Computed values

| compound | space group | system | measured | method | remark | highest zone-center phonon frequency [cm⁻¹] |
|---|---|---|---|---|---|---|
| cubic MgTe | F-43m, No. 216 | ε_[001] = +1.6%, uniaxial | unstrained MgTe (phase not stated): zone-centre TO phonon 235 cm⁻¹ (300 K, Raman spectroscopy) | PBEsol | without LO-TO splitting | 241 |
| PbZn3SSe3 | Pmm2 | - | - | r2SCAN | without LO-TO splitting | 283 |
| orthorhombic Ni4IrRuSi6 | Pmm2, No. 25 | - | - | SevenNet-l3i5 (machine-learned potential) | without LO-TO splitting | 452 |
| Zn2Sn2AsP3 | C2 | - | - | r2SCAN | without LO-TO splitting | 344 |
| CuGa3As2Te2 | P-4m2 | - | - | r2SCAN+rVV10 | without LO-TO splitting | 261 |
| Ag3PTe4 | P-43m | - | - | PBEsol | without LO-TO splitting | 264 |
| cubic AlLaCl6 | Fm-3m, No. 225 | - | - | r2SCAN | without LO-TO splitting | 355 |
| tetragonal SnHg2GeAs4 | I-42m, No. 121 | - | - | r2SCAN | without LO-TO splitting | 252 |
| tetragonal ZnCd2Mg2S5 | I-4m2, No. 119 | - | - | r2SCAN | without LO-TO splitting | 401 |
| orthorhombic MgCa3O4 | Cmmm, No. 65 | ε_[001] = +0.8%, uniaxial | - | r2SCAN | without LO-TO splitting | 534 |
| cubic Co7Ir | Fm-3m, No. 225 | - | - | PBEsol | without LO-TO splitting | 265 |
| tetragonal Ni4ZrTi2Sb4 | I-42m, No. 121 | shear strain of +1.5% between the [100] and [001] directions | - | r2SCAN | without LO-TO splitting | 272 |
| orthorhombic GaNdO3 | Pnma, No. 62 | - | - | r2SCAN+D3 | without LO-TO splitting | 707 |
| rhombohedral RhGaF6 | R-3, No. 148 | lattice fixed to that of InRhF6 | - | r2SCAN | without LO-TO splitting | 615 |
| CoSb2 | Pnnm | - | - | r2SCAN | has imaginary modes; without LO-TO splitting | 251 |
| orthorhombic Ga2In3P3As2 | Imm2, No. 44 | (001) in-plane biaxial strain of -1% | - | PBEsol | without LO-TO splitting | 344 |
| cubic AuMoTi2 | Fm-3m, No. 225 | - | - | PBEsol | without LO-TO splitting | 238 |
| AgIn4AlTe8 | P-42m | - | - | r2SCAN+rVV10 | without LO-TO splitting | 312 |
| P2TeSe6 | R3 | - | - | r2SCAN+rVV10 | without LO-TO splitting | 468 |
| MgAgCl3 | P21/m | - | - | PET-OMAD-S (machine-learned potential) | without LO-TO splitting | 340 |
| hexagonal TiN | P-62m, No. 189 | - | - | PBEsol | without LO-TO splitting | 709 |
| hexagonal Ba3Ca2P3O12F | P63/m, No. 176 | - | - | r2SCAN | has imaginary modes; without LO-TO splitting | 1077 |
| Ag3SbO4 | P-43n | +2% uniaxial strain along [110] | - | HSE06 | without LO-TO splitting | 719 |
| InSb2O4Br | P4/mmm | - | - | PBEsol | without LO-TO splitting | 551 |
| tetragonal Ba4KSb3O | I4/mcm, No. 140 | - | - | r2SCAN+rVV10 | without LO-TO splitting | 295 |
| cubic IrSbTe | P213, No. 198 | - | - | PET-OMAD-S (machine-learned potential) | without LO-TO splitting | 199 |
| Sr2InNbO6 | P21/c | - | - | r2SCAN | without LO-TO splitting | 792 |
| hexagonal In5Sr | P6/mmm, No. 191 | - | - | LDA | without LO-TO splitting | 139 |
| rhombohedral Pd3CdMgSi | R3m, No. 160 | ε_[1-100] = +0.8%, uniaxial | - | MACE-MPA-0 (machine-learned potential) | without LO-TO splitting | 329 |
| orthorhombic PtSi | Pnma | -2% uniaxial strain along [001] | - | MACE-MPA-0 (machine-learned potential) | without LO-TO splitting | 380 |
| trigonal Mo2STe3 | P-3m1, No. 164 | (0001) in-plane biaxial strain of -3% | - | rVV10 | without LO-TO splitting | 389 |
| wurtzite ZnTe | - | (10-10) in-plane biaxial strain of +2.4% | unstrained ZnTe (F-43m): highest zone-centre phonon 176.8 cm⁻¹ (inelastic neutron scattering at room temperature) | r2SCAN | without LO-TO splitting | 172 |